## bulk Pd5Ga3
r2SCAN results
volume change on formation from the elements: -11.90 %
enthalpy of formation: -496.72 kJ/mol
energy relative to competing phases: 10.24 kJ/mol
E-modulus: 118.700 GPa
B_0: 162.0 GPa
rigidity modulus: 43.1 GPa

## Sr2RuCu3Ge4 (strontium ruthenium copper germanide) (space group P-4m2, tetragonal)
r2SCAN results
energy above the ground-state hull: 67 meV/atom
atomisation energy per atom: 4.08 eV atom⁻¹
D(E_F): 0.44 per eV per atom
bare Sommerfeld coefficient: 10.5 mJ/(mol K²)
calculated density: 6.80 g/cc

## Cu3Au-type Pt3Ti
PBEsol+DMFT results
electronic specific-heat coefficient γ: 2.976 mJ/(mol K²)

## Co3RhSb4 (cobalt rhodium antimonide) (space group P2/m, monoclinic)
r2SCAN results
energy above the ground-state hull: 106 meV/atom
atomisation energy per atom: 3.86 eV atom⁻¹
D(E_F): 0.49 per eV per atom
bare Sommerfeld coefficient: 9.28 mJ/(mol K²)
calculated density: 9.14 g/cc
formation energy per atom including spin-orbit coupling: -0.133 eV atom⁻¹

## Ag4Zn (space group R-3m)
r2SCAN results
energy above the ground-state hull: 19 meV/atom
atomisation energy per atom: 2.59 eV atom⁻¹
D(E_F): 0.24 per eV per atom
bare Sommerfeld coefficient: 2.85 mJ/(mol K²)
calculated density: 9.89 g/cc

## AlCTi2 MAX phase, -3% uniaxial strain along [1-100]
PBEsol+DMFT results
electronic specific-heat coefficient γ: 3.420 mJ/(mol K²)
experiment: unstrained AlCTi2 (MAX phase, P63/mmc): Sommerfeld coefficient = 4.6 mJ/(mol K²) (low-temperature heat capacity)

## VPtS2Se2 (space group C2/m), sheet, 2 layers
PBEsol+DMFT results
electronic specific-heat coefficient γ: 17.844 mJ/(mol K²)

## intermetallic Zr2Nb2Zn (space group I4/mmm, tetragonal)
r2SCAN, harmonic, at constant volume results
lattice specific heat at 298 K in the harmonic approximation (r2SCAN): 119.5 J/(mol K)

## intermetallic PdAu4Sn (space group C2/m, monoclinic), +0.75% biaxial strain in the (010) plane
PBEsol+DMFT results
electronic specific-heat coefficient γ: 4.446 mJ/(mol K²)

## YCu3Pt4O12 (space group Im-3)
r2SCAN results
energy above the ground-state hull: 101 meV/atom
atomisation energy per atom: 4.64 eV atom⁻¹
D(E_F): 0.27 per eV per atom
bare Sommerfeld coefficient: 13.0 mJ/(mol K²)
calculated density: 9.69 g/cc
formation energy per atom including spin-orbit coupling: -1.028 eV atom⁻¹

## Cs3Na2AgF9 (cesium sodium silver fluoride) (space group P-3m1, trigonal)
r2SCAN results
energy above the ground-state hull: 21 meV/atom
atomisation energy per atom: 3.37 eV atom⁻¹
D(E_F): 0.59 per eV per atom
bare Sommerfeld coefficient: 21.0 mJ/(mol K²)
calculated density: 4.51 g/cc

## amorphous Ge20P10Se70
r2SCAN+rVV10 results
remark: a learned potential made the glass
vibrational entropy S_vib at 300 K: 4.71 k_B per atom
zero point energy E_ZP: 30.2 meV/atom

## intermetallic V4W4Mo (space group I4/mmm, tetragonal)
r2SCAN results
energy above the ground-state hull: 42 meV/atom
atomisation energy per atom: 6.30 eV atom⁻¹
D(E_F): 0.76 per eV per atom
bare Sommerfeld coefficient: 16.02 mJ/(mol K²)
calculated density: 12.98 g/cc
formation energy per atom including spin-orbit coupling: -0.049 eV atom⁻¹

## Ca3O5Si (space group P63mc, hexagonal)
r2SCAN results
vibrational contribution to the entropy at 50 K: 7.2 J/(mol K)
vibrational contribution to the entropy at 100 K: 35.1 J/(mol K)
vibrational contribution to the entropy at 200 K: 105.3 J/(mol K)
vibrational contribution to the entropy at 298 K: 165.6 J/(mol K)
vibrational contribution to the entropy at 600 K: 297.9 J/(mol K)
vibrational contribution to the entropy at 1000 K: 405.9 J/(mol K)
experiment: Ca3O5Si (phase not stated): standard entropy = 40.3 cal/(mol K) (298 K)

## intermetallic Ta3Ru3Pt2 (space group Pmmm, orthorhombic)
r2SCAN results
energy above the ground-state hull: 29 meV/atom
atomisation energy per atom: 7.30 eV atom⁻¹
D(E_F): 0.67 per eV per atom
bare Sommerfeld coefficient: 12.64 mJ/(mol K²)
calculated density: 16.66 g/cc
formation energy per atom including spin-orbit coupling: -0.537 eV atom⁻¹

## S7SeTa3W (space group R3m, rhombohedral)
r2SCAN+rVV10 results
energy above the ground-state hull: 13 meV/atom
atomisation energy per atom: 5.90 eV atom⁻¹
D(E_F): 0.47 per eV per atom
bare Sommerfeld coefficient: 13.4 mJ/(mol K²)
calculated density: 7.31 g/cc
formation energy per atom including spin-orbit coupling: -1.084 eV atom⁻¹

## Rh5Ni3 (space group I-4m2), on the lattice of Co5Ni3
PBEsol+DMFT results
electronic specific-heat coefficient γ: 40.848 mJ/(mol K²)

## Ac2Al3Si (actinium aluminum silicide) (space group Pmm2, orthorhombic)
r2SCAN results
energy above the ground-state hull: 0.0 meV/atom
atomisation energy per atom: 4.32 eV atom⁻¹
D(E_F): 0.38 per eV per atom
bare Sommerfeld coefficient: 5.40 mJ/(mol K²)
calculated density: 5.87 g/cc
formation energy per atom including spin-orbit coupling: -0.569 eV atom⁻¹

## intermetallic Pd9Au2Sn (space group P4/mmm, tetragonal)
r2SCAN results
energy above the ground-state hull: 14 meV/atom
atomisation energy per atom: 4.13 eV atom⁻¹
D(E_F): 0.80 per eV per atom
bare Sommerfeld coefficient: 22.7 mJ/(mol K²)
calculated density: 12.99 g/cc
formation energy per atom including spin-orbit coupling: -0.215 eV atom⁻¹

## corundum-type Mg4O9Ta2
r2SCAN results
volume V at T = 300 K: 10.90 Å³/atom
density at 300 K: 6.12 g/cc
static bulk modulus: 163 GPa
inverse compressibility at 0 K: 158 GPa
inverse compressibility at 300 K: 155 GPa
isobaric heat capacity at 300 K: 280 J/(mol K)
experiment: volume = 10.82 Å³/atom (diffraction)

## Hf4Mn3Ir (space group Pmmm)
PBEsol+DMFT results
electronic specific-heat coefficient γ: 24.344 mJ/(mol K²)

## BrFPu (space group P4/nmm, tetragonal)
r2SCAN results
atomisation energy per atom: 4.63 eV atom⁻¹
D(E_F): 0.69 per eV per atom
bare Sommerfeld coefficient: 4.89 mJ/(mol K²)
calculated density: 8.95 g/cc
formation energy per atom including spin-orbit coupling: -2.696 eV atom⁻¹

## wurtzite CdS (space group P63mc, hexagonal)
r2SCAN+rVV10 results
volume V at T = 300 K: 25.15 Å³/atom
density at 300 K: 4.77 g/cc
static bulk modulus: 63 GPa
inverse compressibility at 0 K: 62 GPa
inverse compressibility at 300 K: 62 GPa
isobaric heat capacity at 300 K: 46.4 J/(mol K)
experiment: volume = 25.12 Å³/atom (diffraction), density = 4.82 g/cm³ (300 K), bulk modulus = 59 GPa (hexagonal, polycrystal, 293 K), heat capacity = 47.6 J/(mol K) (300 K)

## Al2Se3 (aluminum selenide) (space group Imm2, orthorhombic)
PET-OMAD-S (machine-learned potential) results
minimum optical phonon frequency ω_min at the Γ point (imaginary modes negative): 72.88 cm^-1
mean linear thermal expansivity at 300 K: 9.291 ppm/K
heat-capacity-weighted average of the mode Grüneisen parameters at 300 K: 0.518
heat capacity at 300 K under constant pressure: 113.10 J/(mol K)
absolute entropy at 298.15 K: 162.20 J/(mol K)
experiment: Al2Se3 (phase not stated): heat capacity = 28.195 cal/(mol K) (298 K), standard entropy = 157 J/(mol K) (298 K)

## B4F2Gd4O11 (space group C2/c, monoclinic)
r2SCAN results
vibrational contribution to the entropy at 50 K: 25 J/(mol K)
vibrational contribution to the entropy at 100 K: 92 J/(mol K)
vibrational contribution to the entropy at 200 K: 233 J/(mol K)
vibrational contribution to the entropy at 298 K: 357 J/(mol K)
vibrational contribution to the entropy at 600 K: 638 J/(mol K)
vibrational contribution to the entropy at 1000 K: 882 J/(mol K)

## intermetallic Fe2VGa (space group P4/mmm, tetragonal)
r2SCAN results
energy above the ground-state hull: 88 meV/atom
atomisation energy per atom: 4.30 eV atom⁻¹
D(E_F): 0.38 per eV per atom
bare Sommerfeld coefficient: 3.64 mJ/(mol K²)
calculated density: 8.00 g/cc

## Al3FeHf2Ir2Zr (space group Cm, monoclinic)
r2SCAN results
energy above the ground-state hull: 77 meV/atom
atomisation energy per atom: 6.11 eV atom⁻¹
D(E_F): 0.48 per eV per atom
bare Sommerfeld coefficient: 10.26 mJ/(mol K²)
calculated density: 10.71 g/cc
formation energy per atom including spin-orbit coupling: -0.761 eV atom⁻¹

## Cs2MnI5 (space group P4/mmm)
r2SCAN+U+rVV10 results
energy above the ground-state hull: 75 meV/atom
D(E_F): 0.34 per eV per atom
bare Sommerfeld coefficient: 6.40 mJ/(mol K²)
calculated density: 4.37 g/cc
formation energy per atom including spin-orbit coupling: -1.168 eV atom⁻¹

## Sc2Os5B4 (scandium osmium boride) (space group Pbam, orthorhombic)
r2SCAN results
energy above the ground-state hull: 11 meV/atom
atomisation energy per atom: 7.20 eV atom⁻¹
D(E_F): 0.15 per eV per atom
bare Sommerfeld coefficient: 4.0 mJ/(mol K²)
calculated density: 13.9 g/cc
formation energy per atom including spin-orbit coupling: -0.499 eV atom⁻¹

## CaPdN (space group P42/mmc)
r2SCAN results
energy above the ground-state hull: 54 meV/atom
atomisation energy per atom: 4.28 eV atom⁻¹
D(E_F): 0.41 per eV per atom
bare Sommerfeld coefficient: 2.91 mJ/(mol K²)
calculated density: 5.34 g/cc

## Mg4FeO5 (space group P-1)
r2SCAN+U results
vibrational contribution to the entropy at 50 K: 2 J/(mol K)
vibrational contribution to the entropy at 100 K: 19 J/(mol K)
vibrational contribution to the entropy at 200 K: 84 J/(mol K)
vibrational contribution to the entropy at 298 K: 150 J/(mol K)
vibrational contribution to the entropy at 600 K: 300 J/(mol K)
vibrational contribution to the entropy at 1000 K: 422 J/(mol K)

## Ti3Si (titanium silicide) (space group P42/n, tetragonal)
r2SCAN results
vibrational contribution to the entropy at 50 K: 4.4 J/(mol K)
vibrational contribution to the entropy at 100 K: 23.6 J/(mol K)
vibrational contribution to the entropy at 200 K: 67.2 J/(mol K)
vibrational contribution to the entropy at 298 K: 100.8 J/(mol K)
vibrational contribution to the entropy at 600 K: 166.0 J/(mol K)
vibrational contribution to the entropy at 1000 K: 216.0 J/(mol K)